First-principles data

r2SCAN+SOC predicts that TiIn2 (I4/mmm, no. 139) has a cell volume per atom of 21.1 Å^3/atom. r²SCAN predicts that Sc2RuIr (Fm-3m) has a cell volume per atom of 16.4 Å^3/atom. r²SCAN gives TiNb3Re4C2 (P4mm) a cell volume per atom of 13.9 Å^3/atom. GGA-PBE predicts that NaMgBi (P4/nmm) has a cell volume per atom of 29.5 Å^3/atom. As measured, Na2S (Fm-3m) at ambient pressure has a volume of 23.39 Å³/atom (diffraction). PET-MAD-S 1.6 (machine-learned potential) predicts that antifluorite Na2S (Fm-3m, no. 225) (at 8 GPa) has a cell volume per atom of 19.1 Å^3/atom. SCAN predicts that Ag3Au (Fm-3m, no. 225) has a cell volume per atom of 17.1 Å^3/atom. r²SCAN predicts that TiNiGe half-Heusler (at 12 GPa) has a cell volume per atom of 13.9 Å^3/atom. Experiment gives CdTe (F-43m) a volume of 34.01 Å³/atom (diffraction). GGA-PBE predicts that zinc-blende CdTe (F-43m) has a cell volume per atom of 36.3 Å^3/atom. DFT-LDA gives HfNb2C (P63/mmc) a cell volume per atom of 15.6 Å^3/atom. GGA-PBEsol predicts that GeCoSi (F-43m, no. 216) has a cell volume per atom of 13.5 Å^3/atom. r²SCAN predicts that Ir2Pt3Al2P (P-42m, no. 111) has a cell volume per atom of 14.6 Å^3/atom. In the lab, K2HgO2 (I4/mmm) shows a volume of 21.42 Å³/atom (diffraction). GGA-PBEsol gives K2HgO2 (I4/mmm, no. 139) a cell volume per atom of 20.8 Å^3/atom. Measurements on LiGaSe2 (Pna21) find a volume of 22.98 Å³/atom (diffraction). rev-vdW-DF2 predicts that LiGaSe2 (Pmc21, no. 26) has a cell volume per atom of 23.5 Å^3/atom. As measured, unstrained ZrPtGe (Pnma) has a volume of 16.91 Å³/atom (295 K, diffraction). PW91 predicts that ZrPtGe (F-43m, no. 216) (uniaxial strain ∥ [110]: -1%) has a cell volume per atom of 19.9 Å^3/atom. When TaB2 (P6/mmm) is measured, the volume is 8.93 Å³/atom (diffraction). GGA-PBE predicts that hexagonal TaB2 has a cell volume per atom of 9.2 Å^3/atom. GGA-PBE gives LaRhS3 (Pnma, no. 62) a cell volume per atom of 19.6 Å^3/atom.